Values from experiment

| compound | unit cell volume [Å³], measured |
|---|---|
| GdVO4 (zircon type, I41/amd, 24 atoms per cell, X-ray diffraction) | 330.2 |
| Na4Mn2P2O7F6 (P2/c, Z = 2, 293 K, diffraction) | 506.9 |
| C6H13O5F (P21, Z = 2, 150 K, diffraction) | 394.1 |
| InLa (CsCl type, Pm-3m, Z = 1, 298 K) | 63.28 |
| Mo (Im-3m, 2 atoms per cell, polycrystal, arc melted) | 30.98 |
| Ta2AlC (P63/mmc, Z = 2) | 113.3 |
| KCaCO3F (P-6m2, 7 atoms per cell, 295 K, diffraction) | 100.4 |
| NbGa3 (I4/mmm, 8 atoms per cell, diffraction) | 125.5 |
| LaCd (Pm-3m, 2 atoms per cell, diffraction) | 59.78 |
| C7H9NS3 (P-1, Z = 2, 100 K, diffraction) | 437.5 |
| MnCoP (Pnma, Z = 4, diffraction) | 139.5 |
| Ti3Sb (Pm-3n, Z = 2, polycrystal, 295 K, powder X-ray diffraction) | 142.5 |
| Ni2In (ε, NiAs (B8) type, P63/mmc, Z = 2, 33.3 at.% In) | 77.6 |
| GaN (cubic, F-43m, 8 atoms per cell, 300 K) | 92.35 |
| Mn5O8 (C2/m, 26 atoms per cell, diffraction) | 271 |
| CeVO3 (Pm-3m, 5 atoms per cell, diffraction) | 59.32 |
| C6H4O2SCl2 (P21/c, Z = 4, 298 K, diffraction) | 807.5 |
| KTiAsO5 (Pna21, Z = 8, 293 K, diffraction) | 923.4 |
| Mg3P2 (cubic, anti-Mn2O3 type, Ia-3, Z = 16) | 1741 |
| UBe13 (NaZn13 type, Fm-3c, Z = 8, X-ray diffraction) | 1079 |
| Li5Sn2 (R-3m, hexagonal axes, Z = 3, single crystal, X-ray diffraction) | 385.8 |
| AuHo (CsCl type, Pm-3m, 2 atoms per cell, 298 K) | 44.4 |
| NaPH6NO4F (Pc, 28 atoms per cell, 299 K, diffraction) | 269.5 |
| NaTaO3 (tetragonal perovskite, P4/mbm, P4/mbm, 10 atoms per cell, 843 K, powder neutron diffraction) | 121.2 |